Formula	Space group	System	Theory	Result	measured
AlBAs2	P-4m2	-	PET-OMAD-S (machine-learned potential)	minimum optical phonon frequency ω_min at the Γ point (imaginary modes negative) 111.2 cm^-1; directionally averaged linear coefficient of thermal expansion (CTE) at 300 K 3.993 ×10⁻⁶ K⁻¹; linear thermal expansion coefficient perpendicular to the c axis at 300 K 1.325 ×10⁻⁶ K⁻¹; CTE ∥ c at 300 K 9.328 ×10⁻⁶ K⁻¹; average Grüneisen parameter at 300 K 0.573; Cp (300 K) 82.32 J/(mol K)	-
tetragonal HfSnS4	I-4	-	GGA-PBEsol	minimum optical phonon frequency ω_min at the Γ point (imaginary modes negative) 62.98 cm^-1; average high-frequency dielectric constant 5.814; directionally averaged linear coefficient of thermal expansion (CTE) at 300 K 23.64 ×10⁻⁶ K⁻¹; average Grüneisen parameter at 300 K 0.453; Cp (300 K) 137.22 J/(mol K); S_298.15 218.82 J/(mol K)	-
CaMg2Sb2	P-3m1	-	GGA-PBEsol	S_298.15 179.40 J/(mol K)	-
SrAu2Si2	I4/mmm	element: Au	PBEsol, harmonic, at constant volume	harmonic C_v(298 K) from PBEsol 117.0 J/(mol K)	-
orthorhombic Ta3Rh3ZnSb2	Imm2	temperature: 300	self-consistent phonons (a learned potential corrected by r2SCAN, on DFT's structure as the potential relaxed it when warm)	vibrational entropy at 300 K by SCPH in a potential corrected to r2SCAN 298.8 J/(mol K); lowest temperature of dynamical stability from SCPH with an r2SCAN-corrected MLIP 0.0 K; σ^A (300 K, SCPH, r2SCAN-corrected MLIP, no zero-point motion) 0.14	-
trigonal Ga2NP	P3m1	-	GGA-PBEsol	S_298.15 91.52 J/(mol K)	-
Cd4Ga3Al5S16	I-4	-	a learned potential, harmonic, at constant volume, on a structure that the potential relaxed and DFT didn't	harmonic vibrational heat capacity at T = 298 K using a machine-learning force field (MLFF) 605 J/(mol K)	-
TiTaH4	I41/amd	element: H	PBEsol, harmonic	PBEsol first phonon gap edge ratio (upper/lower, 1 if gapless) 1.11; phonon zero-point energy (ZPE) with the PBEsol functional 171.1 meV per atom; vibrational contribution to the entropy at T = 298 K from DFT-PBEsol 67.8 J/(mol K); mean vibration frequency ⟨ω⟩ of hydrogen atoms with the PBEsol functional 1289 cm^-1; mean force constant of H (PBEsol) 99 N/m	-
cubic calcium dichloride (CaCl2)	Fd-3m	-	r2SCAN, harmonic	band-edge frequency ratio f_upper/f_lower of the first phononic bandgap calculated with r2SCAN (1 if no gap exists) 1.08; zero-point energy (r2SCAN) 30.5 meV per atom; DFT (r2SCAN) vibrational entropy at T = 298 K 105.3 J/(mol K); harmonic phonon specific heat C_ph at 298 K using the r2SCAN functional 70.5 J/(mol K)	CaCl2 (Pnnm): standard entropy = 104.6 J/(mol K), heat capacity = 17.41 cal/(mol K)
tetragonal ordered In0.5Ga0.5N	I-42d	-	GGA-PBEsol	minimum optical phonon frequency ω_min at the Γ point (imaginary modes negative) 137.6 cm^-1; directionally averaged linear coefficient of thermal expansion (CTE) at 300 K 3.860 ×10⁻⁶ K⁻¹; average Grüneisen parameter at 300 K 0.787; Cp (300 K) 37.62 J/(mol K); S_298.15 39.58 J/(mol K)	-
BePd2	I4/mmm	-	GGA-PBEsol	minimum optical phonon frequency ω_min at the Γ point (imaginary modes negative) 109.0 cm^-1; directionally averaged linear coefficient of thermal expansion (CTE) at 300 K 10.63 ×10⁻⁶ K⁻¹; linear thermal expansion coefficient perpendicular to the c axis at 300 K 11.23 ×10⁻⁶ K⁻¹; CTE ∥ c at 300 K 9.433 ×10⁻⁶ K⁻¹; average Grüneisen parameter at 300 K 2.034; Cp (300 K) 68.04 J/(mol K)	-
tetragonal LiPdH	P4/mmm	element: H	r2SCAN, harmonic	band-edge frequency ratio f_upper/f_lower of the first phononic bandgap calculated with r2SCAN (1 if no gap exists) 1.08; zero-point energy (r2SCAN) 70.6 meV per atom; DFT (r2SCAN) vibrational entropy at T = 298 K 63.3 J/(mol K); centroid of the H-projected phonon DOS calculated with r2SCAN 691 cm^-1; r²SCAN average force constant of hydrogen 31 N/m; single-axis r.m.s. atomic displacement √⟨u²⟩ of H at T = 0 K (r2SCAN meta-GGA) 0.1647 angstrom	-
YbCuAl	P-62m	-	PBEsol, quasi-harmonic to first order, at constant pressure	constant-pressure heat capacity at 300 K calculated with PBEsol 75.3 J/(mol K)	-
orthorhombic Co4InSe4	Cmmm	double counting: fixed, kelvin: 600	PBEsol+DMFT at 600 K with a fixed double counting	proportion of states on the magnetic ions at the poorer edge of the DMFT band gap, defined as 0 if the gap is absent or set by a broad band 0.0 %; electronic heat capacity coefficient by DMFT 87.3 mJ/(mol K²)	-
ilmenite cadmium metatitanate (CdTiO3)	R-3	-	GGA-PBEsol	minimum optical phonon frequency ω_min at the Γ point (imaginary modes negative) 111.8 cm^-1; directionally averaged linear coefficient of thermal expansion (CTE) at 300 K 8.060 ×10⁻⁶ K⁻¹; average Grüneisen parameter at 300 K 1.420; Cp (300 K) 99.35 J/(mol K); S_298.15 103.15 J/(mol K)	standard entropy = 104.6 J/(mol K) (hexagonal, 298 K); CdTiO3 (phase not stated): heat capacity = 98.5 J/(mol K) (298 K)
Na2Sr2PbO5	P-1	-	a learned potential, quasi-harmonic to first order, at constant pressure, on a structure that the potential relaxed and DFT didn't	C_p at 300 K (MLIP) 218 J/(mol K)	-
cubic AlTeBr3Cl4	P213	-	r2SCAN+D4, harmonic	band-edge frequency ratio f_upper/f_lower of the first phononic bandgap calculated with r2SCAN (1 if no gap exists) 1.14; zero-point energy (r2SCAN) 29.1 meV per atom; DFT (r2SCAN) vibrational entropy at T = 298 K 391.5 J/(mol K)	-
cubic diamond (carbon) (C)	-	at 9 GPa	PET-OMAD-S (machine-learned potential)	directionally averaged linear coefficient of thermal expansion (CTE) at 300 K 1.258 ×10⁻⁶ K⁻¹; average Grüneisen parameter at 300 K 0.915; Cp (300 K) 6.288 J/(mol K); S_298.15 2.405 J/(mol K)	C (Fd-3m) at ambient pressure: standard entropy = 2.38 J/(mol K) (298.15 K, evaluated compilation); C (diamond, Fd-3m) at ambient pressure: linear thermal expansion coefficient = 1.05 10⁻⁶/K (298 K), Grüneisen parameter = 1.1 (293 K, from expansion), heat capacity = 6.03 J/(mol K) (298 K)
Ta2NiH2	I-4	element: H	a learned potential, harmonic, on a structure that the potential relaxed and DFT didn't	first phononic band gap edge ratio from a machine-learned interatomic potential (upper/lower, 1 when there is no gap) 1.12; zero-point vibrational energy (ZPVE) from a machine-learning interatomic potential 111.5 meV per atom; vibrational entropy at 298 K from a machine-learning potential 110.5 J/(mol K); average vibrational frequency of H from a machine-learning potential 1275 cm^-1; one-dimensional root-mean-square displacement of hydrogen at 298 K (MLIP) 0.134 angstrom	-
Rb2K2CdP2	R-3m	-	r2SCAN+rVV10, harmonic, at constant volume	harmonic phonon specific heat C_ph at 298 K using the r2SCAN functional 168.7 J/(mol K)	-
Zr2TaC2N	P-3m1	-	PET-OMAD-S (machine-learned potential)	minimum optical phonon frequency ω_min at the Γ point (imaginary modes negative) 142.3 cm^-1; directionally averaged linear coefficient of thermal expansion (CTE) at 300 K 5.556 ×10⁻⁶ K⁻¹; linear thermal expansion coefficient perpendicular to the c axis at 300 K 6.120 ×10⁻⁶ K⁻¹; CTE ∥ c at 300 K 4.428 ×10⁻⁶ K⁻¹; average Grüneisen parameter at 300 K 1.590; Cp (300 K) 113.28 J/(mol K)	-
Hf3GeO8	Immm	-	GGA-PBEsol	directionally averaged linear coefficient of thermal expansion (CTE) at 300 K 3.554 ×10⁻⁶ K⁻¹; average Grüneisen parameter at 300 K 0.867; Cp (300 K) 228.5 J/(mol K); S_298.15 230.5 J/(mol K)	-
tetragonal BeSi2As2	I-4m2	-	PBEsol, quasi-harmonic to first order, at constant pressure	constant-pressure heat capacity at 300 K calculated with PBEsol 102.0 J/(mol K)	-
tetragonal BC2P	I-42d	-	r2SCAN, harmonic, at constant volume	harmonic phonon specific heat C_ph at 298 K using the r2SCAN functional 42.8 J/(mol K)	-